First-principles data

When B2BaO6Si (No. 148) is calculated with r2SCAN, the E_f is -2.88 eV atom⁻¹. We ran r2SCAN+rVV10 on Cl8KNp2 (No. 2) and found that its E_f is -2.36 eV atom⁻¹. When GaNaO2 (No. 122) is calculated with OFR2, the E_f is -1.91 eV atom⁻¹. We ran r2SCAN on Ag3InHfO5 (P31m) and found that its E_f is -1.66 eV atom⁻¹. We ran r2SCAN+U on CaCuGeO4·H2O (No. 14) and found that its E_f is -1.82 eV atom⁻¹. When AuFrTl2 (No. 63) is calculated with r2SCAN, the E_f is -0.18 eV atom⁻¹. When Cu2K2S4Th (No. 12) is calculated with r2SCAN, the E_f is -1.43 eV atom⁻¹. When MnSi5Th3 (No. 189) is calculated with r2SCAN, the E_f is -0.63 eV atom⁻¹. We ran HSE06 on Cu6GePt (No. 187) (remark: doubtful: it includes the strain energy of another functional's geometry) and found that its E_f is -0.10 eV atom⁻¹. We ran r2SCAN+rVV10 on Ca2Sb4ScZr (No. 10) and found that its E_f is -1.03 eV atom⁻¹. We ran optB86b-vdW on Li2Mo2O5(SeO3)2 (Pmn21) and found that its E_f is -1.73 eV atom⁻¹. We ran rVV10 on KP2Pt2 (No. 139) and found that its E_f is -0.45 eV atom⁻¹. When Cu4HgMgSe4Sn2Te4 (No. 38) is calculated with PET-OMat-S (machine-learned potential), the E_f is -0.31 eV atom⁻¹. We ran r2SCAN+U on NiTe6O13 (R-3) and found that its E_f is -1.17 eV atom⁻¹. When it is measured, the formation enthalpy is -2198 kJ/mol, or -1.139 eV per atom (at 298 K, by acid-solution calorimetry). We ran PET-MAD-S 1.6 (machine-learned potential) on F6LiV (No. 225) and found that its E_f is -3.06 eV atom⁻¹. We ran r2SCAN on AsCSc4 (No. 15) and found that its E_f is -0.76 eV atom⁻¹. We ran r2SCAN on Al2Au8Sn (No. 12) and found that its E_f is -0.17 eV atom⁻¹. We ran r2SCAN on Cu2PdY2 (No. 12) and found that its E_f is -0.46 eV atom⁻¹. We ran vdW-DF-cx on C16H8Se3 (P212121) (remark: doubtful: it includes the strain energy of another functional's geometry) and found that its E_f is 0.18 eV atom⁻¹. We ran r2SCAN on MoOTa (No. 4) and found that its E_f is -1.42 eV atom⁻¹. We ran TPSS on C2MgNa2O6 (No. 166) (remark: doubtful: it includes the strain energy of another functional's geometry) and found that its E_f is -1.87 eV atom⁻¹. We ran r2SCAN on BaIr2BAs (I4mm) and found that its E_f is -0.68 eV atom⁻¹. We ran r2SCAN+rVV10 on AsSY (No. 62) and found that its E_f is -1.84 eV atom⁻¹. When Al2AsGaN2 (No. 4) is calculated with AM05 (remark: doubtful: it includes the strain energy of another functional's geometry), the E_f is -0.75 eV atom⁻¹.